First-principles data

Task: estimate the hybrid DFT (HSE06) result for the Si_Ge-V_O associate in hexagonal germanium oxide (remark: Si_Ge–v_O(+2) may not be converged).
Answer: (2+/0) CTL above the VBM 2.96 eV and (2+/0) CTL below the CBM 2.51 eV

Measurements on ScTaFe4 (alloy, P63/mmc) find an ordered moment of 0.32 μB (for Fe, 1.5 K, neutron powder diffraction).
Task: estimate the DFT (r2SCAN) result for cubic ScTaFe4 (F-43m).
Answer: site-resolved magnetic moment (Sc) -0.46 Bohr magnetons, site-resolved magnetic moment (Ta) -0.86 Bohr magnetons and site-resolved magnetic moment (Fe) 2.45 Bohr magnetons

Task: estimate the DFT (r2SCAN) result for sulfoapatite Ba10(PO4)6S.
Answer: net magnetic moment μ 0.00 μ_B/atom

Q: What does DFT (r2SCAN) give for monoclinic Y2Mg3Pd2 (C2/m)?
A: The calculated E_gap is 0.00 eV.

Q: What does r2SCAN+rVV10 give for amorphous Si50Ca27Al23 oxide (remark: a learned potential made the glass; this method failed its lab check; its conductivities tend to be low)?
A: The κAF(300 K) is 0.883 W/mK and the thermal diffusivity κ/(ρc) at room temperature is 0.448 mm²/s.

Task: estimate the r2SCAN+rVV10 with HSE06 band edges result for the P42/mnm MgF2(110)/P21 Te2O5(001) heterojunction, fit 2.
Answer: Ev(MgF2) - Ev(Te2O5) -2.53 eV and Ec(MgF2) - Ec(Te2O5) 3.77 eV

Task: estimate the HISS+SOC result for 1T-silicon ditelluride.
Answer: DOS within ~0.2 eV of EF 0.256 states/eV per atom and Fermi velocity averaged over the Fermi surface 4.903 10⁵ m/s

Q: What does DFT (r2SCAN) give for trigonal RbKPtC2 (P3m1)?
A: The nearest-neighbour C–C distance is 1.27 Å, the minimum platinum–carbon bond distance d_min is 1.97 Å, the minimum rubidium–carbon bond distance d_min is 3.08 Å and the minimum potassium–carbon bond distance d_min is 3.11 Å.

When YO(OH) (P21/m) is measured, the size of the birefringence is 0.01 (at 589 nm).
Q: What does hybrid DFT (HSE06) give for monoclinic yttrium oxide hydroxide (P21/m)?
A: The high-frequency dielectric constant is 3.32, the refr. index is 1.82, the birefringence is 0.060, the reflectance in the transparent region below the gap is 0.085 and the electronic dipole polarizability is 4.60 Å³ per formula unit.

Q: What does r2SCAN+U + spin-orbit coupling give for CdCl2-type nickel(IV) oxide (remark: The undoped crystal's own electrons and holes change the coefficient by 10 μV/K or more up to 10¹⁸ per cm³ at 900 K, and the second set's often at heavier doping and lower temperature too. Those values hang on the gap, and on giving electrons and holes the same relaxation time. HSE06 gives these bands a gap of 2.56 eV)?
A: The undoped thermopower at 900 K with ∇T along a is -437 μV K⁻¹ and the Seebeck coefficient along c at zero doping and T = 900 K is -618 μV K⁻¹.

Q: What does DFT (r2SCAN) give for the hexagonal Na2OsO4 (10-10) surface (P-62m) (outermost layer O, subsurface O and NaOs)?
A: The outward relaxation of surface O atoms relative to the slab center is -0.11 Å.

Q: What does DFT (r2SCAN) give for tetragonal YCrMoN4 (P4122)?
A: The max. atomic moment is 2.33 Bohr magnetons, the saturation magnetic polarisation Js is 0.00 T and the lowest energy among non-FM spin configurations, referenced to FM is -45 meV per magnetic atom.

Task: estimate the r2SCAN+U result for trigonal MnSnTeO6 (P321) (temperature: 600 K).
Answer: lattice thermal conductivity 3.8 W/mK, lattice thermal conductivity without isotope scattering 3.8 W/mK, lattice thermal conductivity including grain-boundary scattering (100 nm grains) 2.7 W/mK, phonon thermal diffusivity 1.2 mm²/s, constant-volume volumetric heat capacity ρc_v 3.16 MJ/(m³ K) and heat-capacity-weighted phonon–phonon linewidth in per cent of frequency 2.5

Q: What does SCAN give for hexagonal TiNiP (P63/mmc)?
A: The average volume per atom is 13.0 A^3/atom.

Q: What does AM05 give for half-Heusler TiPdGe (remark: without LO-TO splitting)?
A: The highest optical phonon frequency at Γ is 249 1/cm.

Task: estimate the DFT (r2SCAN) result for hexagonal LaPdAl (P-62m).
Answer: interband imaginary permittivity ε″ at 0.5 eV 71, interband imaginary permittivity ε″ at 0.75 eV 49, interband imaginary permittivity ε″ at 1 eV 33, interband imaginary permittivity ε″ at 1.25 eV 28, interband imaginary permittivity ε″ at 1.5 eV 24 and interband imaginary permittivity ε″ at 2 eV 19